Reported measurements

CoFeMnSn (F-43m, 16 atoms per cell, powder XRD) by measurement -> volume of the unit cell 215.9 Å³, or 13.49 Å³ per atom
K (bcc, Im-3m, 2 atoms per cell, 300 K) by measurement -> volume of the unit cell 151.4 Å³, or 75.71 Å³ per atom
BaF2 (cubic, Fm-3m, 12 atoms per cell) by measurement -> volume of the unit cell 237.9 Å³, or 19.82 Å³ per atom
PuP (fcc, Fm-3m, 8 atoms per cell) by measurement -> volume of the unit cell 181.7 Å³, or 22.71 Å³ per atom
Cs2LiLaBr6 (cubic elpasolite, Fm-3m, 40 atoms per cell, X-ray diffraction refinement) by measurement -> volume of the unit cell 1439 Å³, or 35.97 Å³ per atom
HgNO3 (P21, 40 atoms per cell, diffraction) by measurement -> volume of the unit cell 604.8 Å³, or 15.12 Å³ per atom
Na4CoTeO6 (P2/c, Z = 2, 293 K, diffraction) by measurement -> volume of the unit cell 279.6 Å³, or 11.65 Å³ per atom
HoNiAl (ZrNiAl type, P-62m, Z = 3) by measurement -> volume of the unit cell 162.1 Å³, or 18.01 Å³ per atom
InAs (zincblende, F-43m, Z = 4, 298 K) by measurement -> volume of the unit cell 222.2 Å³, or 27.78 Å³ per atom
KRb2ScF6 (I4/m, Z = 2, 240 K, diffraction) by measurement -> volume of the unit cell 365.4 Å³, or 18.27 Å³ per atom
La3V2N6 (I4/mmm, 22 atoms per cell, diffraction) by measurement -> volume of the unit cell 308.3 Å³, or 14.01 Å³ per atom
PrFe2Ge2 (I4/mmm, Z = 2, diffraction) by measurement -> volume of the unit cell 173.3 Å³, or 17.33 Å³ per atom